Q: What does optB88-vdW give for Sc3BiSe4Te2 in Cm?
A: The mean electron mass is 0.65 electron masses.

Q: What does DFT-r2SCAN give for the Ni-Pd compound Ni₇Pd in #187?
A: The interband ε2 (3 eV) is 11 and the interband ε2 (5 eV) is 5.2.

Q: What does DFT-r2SCAN give for Sc₄SiTe₃ in #13?
A: The bulk modulus is 67 GPa.

Q: What does r2SCAN+rVV10 give for a neutral vacant Ni site (site 2 of 2) in Mn-Ni-Zn compound MnNi₆Zn in #123 (32-atom supercell, elemental reference states)?
A: The defect formation energy is 1.8 eV.

Q: What does DFT-r2SCAN give for the La-Pd-In compound LaPdIn₂ in #63?
A: The quadrupole coupling size (In) is 149 MHz and the highest NQR line (In) is 24.9 MHz.

Task: estimate the DFT-PBEsol result for Sr₂HfNbO₆ (strontium hafnium niobium oxide) in #123.
Answer: energy of formation -3.2 eV per atom

Task: estimate the HSE06 with spin–orbit coupling result for MoSeS in #187.
Answer: undoped conductivity over relaxation time (600 K) 0.00080 ×10¹⁸ per Ω m s and undoped conductivity over relaxation time (900 K) 0.029 ×10¹⁸ per Ω m s

Q: What does DFT (LDA) give for RbMgInTe₂ (rubidium magnesium indium telluride) in #67 (keeping the RbMgAuTe₂ lattice)?
A: The calculated band gap is 0.0 eV.

Task: estimate the DFT-r2SCAN result for Co₂In₂Ge (cobalt indium germanide) in #164 (remark: without LO-TO splitting).
Answer: top optical phonon 233 cm⁻¹

Task: estimate the r2SCAN+rVV10 result for Fm3̄m zirconium nitride (100) on top of R3̄m yttrium oxyfluoride (0001).
Answer: shortest distance across 2.30 Å and interface dipole 0.29 eV

Task: estimate the DFT-r2SCAN result for YRh3H6 in R32.
Answer: interband ε2 (0.5 eV) 16, interband ε2 (0.75 eV) 17, interband ε2 (1 eV) 21, interband ε2 (1.25 eV) 22, interband ε2 (1.5 eV) 14 and interband ε2 (2 eV) 12

Task: estimate the DFT-r2SCAN result for the Hf-Ru-Ir compound HfRuIr₆ in #123.
Answer: energy of formation -0.4 eV per atom

In the lab, HgIn2S4 (Fd-3m) shows a volume of 22.57 Å³/atom (diffraction).
Task: estimate the r2SCAN+rVV10 result for HgIn₂S₄ (mercury indium sulfide) in #82.
Answer: volume 25 Å³ per atom

Q: What does DFT-HSE06 give for Li₃PSe₄ in #31 ((010) in-plane biaxial strain of -2.4%)?
A: The lattice constant a is 7.990 Å, the lattice constant b is 7.095 Å, the lattice constant c is 6.388 Å, the density is 3.372 g/cm³, the mean distance to the nearest neighbour is 2.309 Å and the shortest distance from P to its first shell of neighbours is 2.201 Å.

Task: estimate the PBEsol+DMFT at 600 K, paramagnetic, with an assumed rate for phonons result for Fe5O8 in F-43m (double counting: following, bands: pbesol, kelvin: 600).
Answer: resistivity at 600 K by DMFT 579 μΩ cm and Seebeck coefficient at 600 K by DMFT 96 μV/K

Task: estimate the DFT-r2SCAN result for Zr₃AuN (zirconium gold nitride) in #63.
Answer: electrons per atom (filled shells, Zr 4d) 2.9, band centre from the Fermi level (filled shells, Zr 4d) -2.31 eV, electrons per atom (filled shells, Au 5d) 9.4, band centre from the Fermi level (filled shells, Au 5d) -5.43 eV, electrons per atom (filled shells, N 2p) 4.1 and band centre from the Fermi level (filled shells, N 2p) -4.89 eV